DFT results

With r2SCAN, we obtain for Li3Y2PuSe6 (C2/m) a magnetic moment per atom of 0.00 μB per atom.
Calculations on tetragonal BaMnAs2 (barium manganese arsenide) (I4/mmm) (P = 1.5 GPa) with PBEsol yield a magnetic moment per atom of 0.00 μB per atom.
Calculations on Al7TiTa16O48 (Fmmm) with r2SCAN (remark: the magnetic order is undecided) yield a magnetic moment per atom of 0.01 μB per atom.
Calculations on tetragonal Y2Mn3CoSi4 (yttrium manganese cobalt silicide) (P-4m2) with r2SCAN yield a magnetic moment per atom of 0.71 μB per atom.
Calculations on orthorhombic intermetallic TaNbMn (Imma) (alternating spin-up and spin-down (110) planes) with PBEsol yield a magnetic moment per atom of 0.00 μB per atom.
Calculations on tetragonal intermetallic Sc5RhIn4 (P4/mmm) with HSE06 (remark: doubtful) yield a magnetic moment per atom of 0.05 μB per atom.
With PBEsol, we obtain for tetragonal HfZrCo2Cu2Zn2 (P-4m2) a magnetic moment per atom of 0.07 μB per atom.
Calculations on tetragonal YNi2RhB (yttrium nickel rhodium boride) (P4/mmm) with r2SCAN yield a magnetic moment per atom of 0.00 μB per atom.
Calculations on monoclinic intermetallic Y2ZnSn (P21/m) with r2SCAN yield a magnetic moment per atom of 0.15 μB per atom.
With r2SCAN, we obtain for LiBSe2 (I-42d) a magnetic moment per atom of 0.00 μB per atom.
With r2SCAN, we obtain for monoclinic intermetallic Co4Rh3Ir2 (C2/m) a magnetic moment per atom of 0.00 μB per atom.
Calculations on SiS2 (P21/c) with HSE06+D3 yield a magnetic moment per atom of 0.00 μB per atom.
Calculations on cubic BaIrO3 (barium iridium oxide) (Pm-3m) with r²SCAN0 yield a magnetic moment per atom of 0.20 μB per atom. Experimentally, BaIrO3 (C2/m) has a net moment of 0.006 μB/atom (a weak ferromagnet's, saturated only at 20 T, at 5 K).
With r2SCAN, we obtain for rhombohedral Ag6(TeO6)(O2) (R-3) a magnetic moment per atom of 0.00 μB per atom.
Calculations on tetragonal SnTe3 (tin telluride) (P4/mmm) with r²SCAN+rVV10 yield a magnetic moment per atom of 0.00 μB per atom.
Calculations on Y6Pd2S (P21/c) with r2SCAN yield a magnetic moment per atom of 0.17 μB per atom.